Computed values

- PtS2 [R-3m], at 4 GPa: DFT-LDA theoretical energy band gap 0.66 eV [expt.: PtS2 (P-3m1) at ambient pressure: band gap 0.7 eV (powder, quoted from Hulliger)]
- NiAuIn2 [P-3m1]: BEEF-vdW theoretical energy band gap 0.00 eV
- SiGe [#164]: HSE theoretical energy band gap 0.77 eV [expt.: Si0.5Ge0.5 (alloy, amorphous): optical gap 1.43 eV (film, hydrogenated a-Si,Ge:H, about 50 at.% Ge, magnetron sputtered, Tauc plot)]
- HfNiGe [#62]: HSE theoretical energy band gap 0.00 eV